DFT results

## BaHg2S3 (C2)
HSE06 results
computed minimum vertical gap between the valence and conduction bands: 3.11 eV
computed band-gap energy (incl. SOC): 3.12 eV

## AgAuGa2Te4 (I-4)
HSE06+D3 results
computed minimum vertical gap between the valence and conduction bands: 0.90 eV
volumetric mass density: 6.86 g/cm3
energy above the lowest-energy combination of other phases: 12 meV per atom

## Ag3At2Cl (Imm2)
HSE06 results
computed minimum vertical gap between the valence and conduction bands: 1.76 eV
computed band-gap energy (incl. SOC): 0.71 eV
computed spin-orbit-corrected direct band-gap energy: 1.13 eV

## Na2AgCdCl5 (Cmc21)
HSE06 results
computed minimum vertical gap between the valence and conduction bands: 4.20 eV
computed band-gap energy (incl. SOC): 3.97 eV

## Ag2Mg2TeO6 (C2/m)
HSE06 results
computed minimum vertical gap between the valence and conduction bands: 2.82 eV
computed band-gap energy (incl. SOC): 2.61 eV
computed spin-orbit-corrected direct band-gap energy: 2.81 eV

## TlCuHfSe3 (Cmcm)
HSE06 results
computed minimum vertical gap between the valence and conduction bands: 1.29 eV
computed band-gap energy (incl. SOC): 1.19 eV
computed spin-orbit-corrected direct band-gap energy: 1.24 eV

## Sr3Be2O5 (P21/c)
HSE06 results
computed minimum vertical gap between the valence and conduction bands: 5.52 eV
computed band-gap energy (incl. SOC): 5.45 eV

## Bi2NiO5 (Cc)
r2SCAN+U+rVV10 results
computed minimum vertical gap between the valence and conduction bands: 1.97 eV

## CaMnInBr5 (C2/c)
HSE06 results
computed minimum vertical gap between the valence and conduction bands: 4.12 eV

## Li2Ag2MgF6 (C2/m)
HSE06 results
computed minimum vertical gap between the valence and conduction bands: 4.30 eV
computed band-gap energy (incl. SOC): 4.06 eV

## Rb2LiAlP2 (Ibam)
r2SCAN+rVV10 results
computed minimum vertical gap between the valence and conduction bands: 2.53 eV

## calcium indium oxide (Pnma)
HSE06 results
computed minimum vertical gap between the valence and conduction bands: 3.53 eV
computed band-gap energy (incl. SOC): 3.53 eV
experiment: band gap 3.88 eV (orthorhombic, powder, diffuse reflectance)